| Crystal | Space group | System | Theory | Remark | Result | expt. |
|---|---|---|---|---|---|---|
| CuMn | P4/mmm | double counting: fixed, kelvin: 600 | PBEsol+DMFT at 600 K with a fixed double counting | - | magnetic-ion contribution to the states at the poorer edge of the DMFT gap (0 if there is no gap or a wide band sets it) 0.0 %; mean persistent Mn moment (DMFT) 3.7 μB | - |
| Ni2MgLi2O5 | Cm | - | DFT-r2SCAN | - | ΔHf -1.8 eV/atom | - |
| FeLa2KO4 | P-3m1 | - | DFT-r2SCAN | the magnetic order is undecided | maximum local magnetic moment 2.61 μB; spontaneous magnetization 0.24 T | - |
| Al2O3: the α-Al2O3(0001) surface with 2 Cl and 2 H added, and 1 O removed, structure d42541 | - | - | DFT-r2SCAN | - | net change in energy since the start -0.10 eV | - |
| ZrAl3ZnN5 | R3m | - | DFT-r2SCAN | - | ΔE vs. competing phases 28 meV per atom | - |
| Cs2PoSeS | Imm2 | - | DFT-r2SCAN | - | high-frequency dielectric constant ε∞ (r2SCAN) 5.96 | - |
| MgS2 | R-3m | initially R-3m | DFT-PBE | doubtful | ε∞ (isotropic average) 6.031; mean long-wavelength refractive index 2.456 | - |
| MnKO2 | P21/m | - | r2SCAN+rVV10 | - | maximum local magnetic moment 3.18 μB; spontaneous magnetization 0.00 T; energy by which FM order is favored over the best competing order -81.4 meV per magnetic atom | - |
| FeOs2Si | Fm-3m | - | DFT-r2SCAN | - | net spin moment 1.0 Bohr magnetons per atom | - |
| ZnMgO2 | P3m1 | - | DFT-PBE | - | computed min. direct gap 1.717 eV | ZnMgO2 (alloy, P63mc): band gap 4.5 eV (film) |
| zinc metaphosphate | I-42m | - | DFT-r2SCAN | - | net spin moment 0.0 Bohr magnetons per atom | - |
| TaMoN2 | P-6m2 | - | DFT-PBEsol | - | frequency of the lowest Γ-point optical mode (negative values denote imaginary frequencies) 156.8 cm-1; electronic MFP λe (T = 300 K) 3.162 nm | - |
| AlGaScN3 | P3m1 | - | DFT-PBEsol | - | frequency of the lowest Γ-point optical mode (negative values denote imaginary frequencies) 134.7 cm-1; ε∞ (isotropic average) 8.013; mean κ_lat (T = 300 K) 10.05 W/m·K; κ_lat ⊥ c at 300 K 11.09 W/m·K; κL,c(300 K) 7.966 W/m·K; directionally averaged lattice thermal conductivity at 300 K without isotope scattering 10.08 W/m·K | - |
| CrHfN2 | R-3m | - | DFT-r2SCAN | - | maximum local magnetic moment 2.08 μB; spontaneous magnetization 0.59 T; magnitude of the spin polarization at the Fermi level 65 %; energy by which FM order is favored over the best competing order 52 meV per magnetic atom | - |
| Mg3Pd4Pt2Cu3 | P-4m2 | no spin | DFT-r2SCAN | - | crystal density 10.50 g/cc; atomisation energy per atom 4.22 eV/atom; density of states at the Fermi energy 0.21 per eV per atom | - |
| β-lead fluoride | - | - | DFT-PBEsol | - | crystal density 7.958 g/cc; avg. NN distance rNN 2.552 angstrom; length of lattice vector a 5.893 angstrom; mean bond length between the Pb site and its 8 nearest neighbours 2.552 angstrom | density 7.79 g/cm³ (fluorite, 300 K, X-ray density), a = 5.93 Å (CaF2 type (C1), phase stable above 200 C) |
| BeCd4Te5 | R3m | - | AM05 | doubtful: it includes the strain energy of another functional's geometry | ΔHf -0.3 eV/atom | - |
| Lu4Se5 | I4/m | - | DFT-r2SCAN | - | width of the transparency window above the lowest plasmon 0.65 eV; width of the photon-energy range with indefinite permittivity 0.00 eV; chroma C* 22; L* value 37; a* (CIE 1976 L*a*b*) 2; b* value -22 | - |
| Sr3O2I2 | C2/m | - | r2SCAN+rVV10 | - | cell volume per atom 28 A^3/atom | - |
| MnCaSrO4 | I4mm | - | r2SCAN+U | - | maximum local magnetic moment 2.51 μB; spontaneous magnetization 0.00 T; energy by which FM order is favored over the best competing order -61 meV per magnetic atom | - |
| CdHf2(103) | I4/mmm | - | r2SCAN+rVV10 | - | surface energy γ 1.9 J/m^2 | - |
| Al7GaN8 | P4/mmm | - | HSE06@PBE | - | computed min. direct gap 4.599 eV | - |
| antifluorite Mg2Sn | Fm-3m | - | optB88-vdW | doubtful | density of electronic states g(E) within roughly 0.2 eV on either side of the Fermi level 0.073 states/eV per atom | - |
| Sn2InAu4La3 | P3m1 | - | DFT-r2SCAN | - | cell volume per atom 26 A^3/atom | - |